DFT results

According to r²SCAN, Sc₆Cu₅Ag [Cmmm] has an imaginary part of the interband dielectric function at 0.5 eV of 85, an imaginary part of the interband dielectric function at 0.75 eV of 27, an imaginary part of the interband dielectric function at 1 eV of 10, an imaginary part of the interband dielectric function at 1.25 eV of 7.1, an imaginary part of the interband dielectric function at 1.5 eV of 6.3 and an imaginary part of the interband dielectric function at 2 eV of 6.6. At the r²SCAN level, Y₃Co₃Al₄ [Pnma] shows a maximum spin moment within an atomic sphere of 1.40 μB, an average spin splitting in the highest 1 eV of occupied states of 0.009 eV, an average spin splitting in the lowest 1 eV of unoccupied states of 0.013 eV and an altermagnetic stabilisation energy, min E_other − min EAM of 1.0 meV per magnetic atom. According to r2SCAN+rVV10, the SiO₂(101) (P4₁2₁2)/hexagonal WN(0001) interface (remark: an idealized interface; this method failed its lab check) has an inverse interface capacitance (electronic and ionic response) of -1.4 m²/F and an EOT increase with ions allowed to relax of -0.5 Å. According to r2SCAN+rVV10, the tetragonal ZrAl₃(101)/half-Heusler LiZnP(110) interface (remark: this method failed a lab check: work of separation) has an ideal work of separation (W_sep) of 1.69 J/m². According to r²SCAN, Ca₂YMgO [P4/mmm] has a shortest Y–O bond length of 2.31 Å, a shortest Ca–O bond length of 2.55 Å and a shortest Ca–Mg bond length of 3.45 Å. According to r2SCAN with spin–orbit coupling, Cr2CAs [R-3m] has a magnetocrystalline anisotropy constant of -0.66 MJ/m³ and a magnetocrystalline anisotropy energy of -0.099 meV per magnetic atom. According to r²SCAN, HfAl₂Si [Cmcm] has a Hf 5d orbital occupancy per atom of 3.4, a hafnium 5d band centre (filled states only, Fermi level at zero) of -2.58 eV, an Al 3p orbital occupancy per atom of 2.1, an aluminum 3p band centre (filled states only, Fermi level at zero) of -4.52 eV, a Si 3p orbital occupancy per atom of 2.9 and a silicon 3p band centre (filled states only, Fermi level at zero) of -4.63 eV. At the RPA+ on HSE06's orbitals level, migration of the La vacancy in lanthanum oxide (hexagonal, 3- charge state) (remark: not checked against measurements) shows a migration barrier for a nearest-neighbor hop of 3.77 Å of 2.09 eV. According to r2SCAN+rVV10, the cubic ZnS(110)/orthorhombic SrBi₂Ta₂O₉(100) interface, coincidence cell 2 has a closest atomic contact across the interface of 2.06 Å. At the r2SCAN+rVV10 level, the orthorhombic SiS₂(110)/orthorhombic Sr₂Ta₂O₇(010) interface, coincidence cell 2 shows an ideal work of separation (W_sep) of 0.278 J/m², a closest atomic contact across the interface of 2.80 Å and an interface dipole potential step ΔV of -0.278 eV. According to r²SCAN, ScZrGe₂ [Amm2] has an imaginary part of the interband dielectric function at 3 eV of 15 and an imaginary part of the interband dielectric function at 5 eV of 12. At the r2SCAN+U level, the ZnGa₂VO₆ (111̄) surface [C2/c] (outermost layer ZnO, subsurface Ga) shows a tensile surface stress τ averaged over in-plane directions of -0.1 N/m. At the PBEsol+U, on the crystal relaxed again in that level, ilmenite nickel titanate [R3̄] (remark: the highest polar mode's) shows a TO phonon frequency at Γ of 678 1/cm. According to HSE, InSb₂Se [C2/m] has a calculated smallest direct gap of 0.82 eV, a calculated band gap including spin-orbit coupling of 0.17 eV and a calculated minimum direct band gap with spin-orbit coupling of 0.75 eV. At the DFT-LDA level, Ta₄Ti₅ [I4/mmm] shows an average DOS within approximately ±0.2 eV of the Fermi level of 1.895 states/eV per atom. According to r2SCAN+rVV10 with HSE06 band edges, the fcc Ag(110)/tetragonal ZnSnAs₂(100) contact, coincidence cell 3 (remark: this method failed a lab check: a barrier's change between two metals on one substrate) has an electron Schottky barrier of 0.280 eV and a hole Schottky barrier of 0.364 eV. At the r²SCAN level, SrMg9Al3 [C2/m] shows a PDOS(EF) of strontium 4d orbitals per eV per atom of Sr of 0.65 and a PDOS(EF) of aluminum 3p orbitals per eV per atom of Al of 0.36. According to r²SCAN, La₃Pa₂UN₆ [C2/m] has a magnitude of the U spin magnetic moment with spin-orbit coupling of 1.02 μB. According to r²SCAN, ZnMn3S4 [Pmn21] has a bulk modulus of 65 GPa. According to MACE-MPA-0 (machine-learned potential), a neutral Si vacancy (site 3 of 3) in SiSn [P2/m] (24-atom cell, Sn-rich) has an E_f of 0.36 eV. According to vdW-DF3-opt2, TlSbS3 [Cmc21] has a V/N of 24.3 Å3/atom. At the r2SCAN+rVV10 with HSE06 band edges level, the fcc Co(110)/cubic ZnFe₂O₄(110) contact (remark: this method failed a lab check: a barrier's change between two metals on one substrate) shows an electron Schottky barrier of 0.88 eV and a hole Schottky barrier of 2.01 eV. At the r²SCAN level, CaIrZnSn [Cmc2₁] shows a stiffness coefficient c44 of 35.9 GPa, a stiffness coefficient c55 of 60.5 GPa and a stiffness coefficient c66 of 24.6 GPa. At the r²SCAN level, Ag₃Au₄Zn₄ [P1̄] shows a DOS(EF) of 0.24 per eV per atom. According to r2SCAN+U, CdNi(TeO₃)₂ [P1] has a calculated smallest direct gap of 2.89 eV and a calculated band gap including spin-orbit coupling of 2.87 eV. According to r²SCAN, strontium tellurate [P2/c] has a V/N of 14.6 Å3/atom. In experiments on SrTeO4 (Pbcn), the volume is 15.40 Å³/atom (295 K, diffraction). At the r2SCAN+rVV10 with HSE06 band edges level, the cubic LaZn(110)/monoclinic HfZrO₄(102̄) [ferroelectric hafnia (210)] contact (remark: this method failed a lab check: a barrier's change between two metals on one substrate) shows an electron Schottky barrier of 1.07 eV and a hole Schottky barrier of 4.65 eV. According to r2SCAN+rVV10, the bcc Mo(100)/rock-salt NdS(100) interface has an ideal work of separation (W_sep) of 2.17 J/m², a closest atomic contact across the interface of 2.47 Å and a ΔΦ (film relative to the substrate) of 1.60 eV. At the r²SCAN level, the (10-10) surface of CaSe [P63/mmc] shows a surface energy γ of 0.69 J/m². At the r²SCAN level, Ba 3d core electrons in BaSi₇N₁₀ [Pc] (reference: barium, in space group 229) shows an EB referred to the valence-band maximum (VBM) of 779.55 eV, a core-level binding energy shift of -0.95 eV, an initial-state shift of -2.81 eV and a relaxation contribution to the binding energy shift of 1.86 eV. At the r²SCAN level, Nb₄AuSiC₂ [P6̄m2] shows a maximum ρλ over the transport axes of 26.1 ×10⁻¹⁶ Ω m². According to r²SCAN, NaPbPdF₆ [P4₂nm] has a shortest Pd–F bond length of 1.94 Å, a shortest Na–F bond length of 2.28 Å and a shortest Pb–F bond length of 2.37 Å.